Computed values

P63/mmc Ti2AlC(0001) on Pm-3m NbIr3(111) was studied in r2SCAN+rVV10, where its interface separation energy equals 5.46 J m⁻², its minimum interfacial distance equals 2.49 Å and its contact potential across the interface equals -0.762 eV.
Within r2SCAN+rVV10 with HSE06 band edges, a LaN(100) (Fm-3m)/Cu2ZnSnS4(001) (I-4) stack, lattice match 2 is found to have an Ev(LaN) - Ev(Cu2ZnSnS4) of -0.0224 eV and an Ec(LaN) - Ec(Cu2ZnSnS4) of -0.710 eV.
Within DFT-PBEsol, rhombohedral Be2Zn2Se3Te (space group R3m) is found to have a θD from elastic constants of 308.5 K.
Within r2SCAN with HSE06's shift, amorphous Hf0.9Y0.1O1.95 (remark: a learned potential made the glass) is found to have a calculated Tauc band gap of 5.430 eV and a refractive index at 633 nm of 2.098.
Within DFT (r2SCAN), monoclinic Ag5Cu3HP4O16 (space group C2/c) is found to have an E_hull of 7 meV per atom, a cohesion energy of 4.47 eV/atom and a density ρ of 5.36 g/cc.
CrNi12Cu3 (space group P4/mmm) was studied in DFT (r2SCAN), where its ⟨V_Bader⟩(Cr) equals 9.6 Å3, its ⟨V_Bader⟩(Ni) equals 10.9 Å3 and its ⟨V_Bader⟩(Cu) equals 10.5 Å3.
Cs2Sn2Sb2Te (space group C2/m) was studied in r2SCAN+rVV10, where its Sn 5s PDOS at EF (states/eV/Sn atom) equals 0.14, its Sn 5p PDOS at EF (states/eV/Sn atom) equals 0.12, its Sb 5s PDOS at EF (states/eV/Sb atom) equals 0.007, its Sb 5p PDOS at EF (states/eV/Sb atom) equals 0.52, its Te 5s PDOS at EF (states/eV/Te atom) equals 0.031 and its Te 5p PDOS at EF (states/eV/Te atom) equals 0.049.
The point defect Ru_{Si} (site 1 of 2) in kyanite (Al2SiO5) (substituted fraction x = 1/4) was studied in SevenNet-0 (machine-learned potential), where its energy of substitution equals 7.74 eV.
tetragonal HgZnSn2P4 (space group I-4) was studied in DFT-PBEsol, where its frequency of the lowest Γ-point optical mode (negative values denote imaginary frequencies) equals 52.74 cm-1.
monoclinic Ag2As2Se5 (space group C2/m) (300 K) was studied in r2SCAN+rVV10, where its cubic anharmonic force as a percentage of the harmonic force at classical thermal displacements equals 21, its 4ph percentage of the scattering rate of heat-carrying modes equals 16 and its percentage of lattice thermal conductivity from wave-like tunnelling equals 18.
Within hybrid DFT (HSE06), the (110) surface of BaCuO2 (space group Cmcm) (ending in Ba over O, from the bulk band edges) is found to have a VBM depth below vacuum of 3.77 eV.
Within DFT (r2SCAN), MnPt2Al8 (space group Immm) is found to have a Mn 3d PDOS at EF (states/eV/Mn atom) of 0.48, a Pt 5d PDOS at EF (states/eV/Pt atom) of 0.16 and an Al 3p PDOS at EF (states/eV/Al atom) of 0.21.
Within r2SCAN+rVV10, tetragonal Yb3SbI2Br (space group P4/mmm) is found to have a formation energy per atom of -1.62 eV/atom.
Nb3Ga on AlGaAs2(110) was studied in DFT (r2SCAN), where its specific interface energy γi equals 0.75 J m⁻².
cubic CaAl7 (space group Fm-3m) was studied in DFT (r2SCAN), where its C11 equals 125 GPa, its C12 equals 44.6 GPa and its C44 equals 56.9 GPa.
Within r2SCAN+rVV10, ernstburkeite (C2H30MgO18S2) is found to have a dNN(H–O) of 0.97 Å, a dNN(H–C) of 1.09 Å, a dNN(O–S) of 1.47 Å and a dNN(Mg–O) of 2.05 Å.
The (110) face of orthorhombic NaIO2F2 (space group Cmcm) (top layer F, then I, 2 O and F, from the bulk band edges) was studied in DFT (r2SCAN), where its VBM depth below vacuum equals 8.08 eV.
rhombohedral CaHf(SO4)3 (space group R3c) was studied in DFT (r2SCAN), where its Ca RMS displacement per axis at 298 K equals 0.103 Å, its Hf RMS displacement per axis at 298 K equals 0.076 Å, its S RMS displacement per axis at 298 K equals 0.099 Å and its O RMS displacement per axis at 298 K equals 0.161 Å.
Within DFT (r2SCAN), tetragonal Ti4Nb2In2C (space group I4/mmm) is found to have an unscreened Drude ħω_p of 2.80 eV, a smallest principal value of unscreened ħω_p of 2.34 eV, a lowest bulk plasmon energy of 14.91 eV, a solar absorptance αs (opaque) of 45 %, a visible light transmission (VLT) through a 10 nm film of 21 % and a width of the hyperbolic frequency range of 0.00 eV.
orthorhombic TiRhIrCu (space group Pmmm) was studied in DFT (r2SCAN), where its magnetic moment equals 0.07 μB/atom.
trigonal LiAcSbH (space group P3m1) was studied in DFT (r2SCAN), where its average ε∞ equals 10.03 and its zero-frequency electronic refractive index (directional average) equals 3.166.
Electrons in the conduction band of orthorhombic Hg4Se3S (space group Pmn21) was studied in HSE06 with spin–orbit coupling, where its Seebeck coefficient at 600 K and a carrier concentration of 1e+18 cm⁻³ equals -81 μV/K and its Seebeck coefficient at 600 K and a carrier concentration of 1e+19 cm⁻³ equals -72 μV/K.
Within r2SCAN+rVV10, Cs8I4Br3 (space group C2/m) is found to have a ⟨V_Bader⟩(Cs) of 45.7 Å3, a ⟨V_Bader⟩(I) of 62.8 Å3 and a ⟨V_Bader⟩(Br) of 52.3 Å3.
Within DFT (r2SCAN), monoclinic K2Ag2PbF6 (space group C2/m) is found to have an electron band mass of 1.00 m_e.
orthorhombic Ca3Pt5Ga6 (space group Pmmn) was studied in DFT (r2SCAN), where its density of electronic states at εF equals 0.47 per eV per atom.
Within r2SCAN and r2SCAN+rVV10, rhombohedral CdInPS (space group R3m) (remark: signs depend on the cell's orientation) is found to have a r33 (ionic) of 0.21 pm/V, a r22 (ionic) of -0.16 pm/V, a r51 (ionic) of 0.18 pm/V and a r13 (ionic) of 0.11 pm/V.
Within DFT (r2SCAN), Sc2B3C2 (space group Cmmm) is found to have a lightness (L*) of 66, an a* of 2, a yellowness (b*) of 4 and a C* value in CIELAB color space of 5.
Within DFT-PBEsol, B2 NiMn (space group Pm-3m) (under uniaxial strain of +1.6% in the [110] direction) is found to have a cell volume per atom of 11.8 Å^3/atom. In experiments on unstrained NiMn (Pm-3m), the volume is 13.23 Å³/atom (diffraction).
Within r2SCAN+rVV10, the TaO2(100) (P42/mnm)/BaZnOS(010) (Cmcm) interface is found to have a minimum interfacial distance of 2.54 Å and an interface dipole of 0.944 eV.
Within r2SCAN+rVV10 and r2SCAN, Ba4BiPO (space group I4mm) is found to have a maximum squared thickness-shear coupling factor of 0.3 %, a largest effective e31 of a substrate-clamped film of 0.12 C/m2 and a (e31,f²/ε)_max of 0.1 GPa.
monoclinic Ag2SbF8 (space group C2/m) was studied in rev-vdW-DF2, where its cell volume per atom equals 14.9 Å^3/atom.
Within DFT (r2SCAN), monoclinic WCo2Ni6 (space group C2/m) is found to have a magnitude of the W spin magnetic moment with spin-orbit coupling of 0.22 Bohr magnetons, a magnitude of the Co spin magnetic moment with spin-orbit coupling of 1.53 Bohr magnetons and a net μ_spin (SOC) of 4.79 μB per formula unit.